formula, symmetry, method, remark, result, experimental value
VMnPd14, P4/mmm, r2SCAN meta-GGA, -, zz component of the V electric-field-gradient tensor in its principal axis system -0.64 ×10²¹ V/m²; asymmetry parameter of the electric field gradient at V 0.00; V NQCC (absolute value) 0.808 MHz; highest pure quadrupole resonance frequency of vanadium 0.173 MHz; zz component of the Mn electric-field-gradient tensor in its principal axis system -0.20 ×10²¹ V/m²; asymmetry parameter of the electric field gradient at Mn 0.00, -
Heusler Co2TaAl, -, r2SCAN meta-GGA, -, saturation magnetic polarisation Js 0.45 T; spin polarization at EF 100 %, saturation moment per atom 0.375 μB (L2_1)
TaAl, Cmcm, r2SCAN meta-GGA, -, D(EF) with spin-orbit interaction 0.46 per eV per atom; E_coh (SOC) 5.82 eV/atom, -
cubic barium bismuthate, Fm-3m, r2SCAN meta-GGA, -, average volume per atom 16.7 A^3/atom, volume 16.90 Å³/atom (diffraction)
Ti7Cd3C4, R-3m, r2SCAN meta-GGA, -, "r2SCAN square-wire resistivity ρ (w = 8 nm, T = 300 K) 24.9 μΩ·cm", -
perovskite CaSnO3(100) with a tetragonal CuGaSe2(110) overlayer, -, r2SCAN+rVV10, -, work per unit area to separate the interface into two free surfaces 1.18 J m-2; closest atomic contact across the interface 1.90 Å; interfacial dipole 0.770 eV, -
Tm2CBrCl, P3m1, r2SCAN+rVV10 shifted to the HSE06 gap, -, refractive index n (λ → ∞) 2.55; high-frequency dielectric constant 6.51; refractive index at 589 nm 2.65; long-wavelength refractive-index anisotropy 0.310; refractive-index anisotropy at 589 nm 0.090; energy at which direct absorption first reaches 1 per micrometre 1.74 eV, -
TaNb2B6, P6/mmm, r2SCAN+rVV10, -, calculated density 8.70 g/cc; energy above the convex hull of competing phases 19 meV/atom; crystal binding energy relative to isolated atoms 7.38 eV/atom; DOS at the Fermi level 0.32 per eV per atom, -
clinoenstatite-type magnesium metagermanate, -, "a hybrid's calculation of manganese's light (HSE06 ΔSCF on r2SCAN+U's structure, scaled to measurement)", -, photon energy of Mn(II) emission 1.811 eV, -
La4SnSbTe2, P2/m, MACE-MPA-0 (machine-learned potential), without LO-TO splitting, top zone-centre optical mode 128 cm^-1, -
C3H6N8, P-1, HSEsol, -, calculated minimum vertical band gap 5.238 eV; directionally averaged hole effective mass (harmonic mean) 2.532 m₀, -
La3Cu3Sb4, I-43d, perturbation theory (r2SCAN), -, ion-clamped dielectric constant passed to AMSET 21.7, -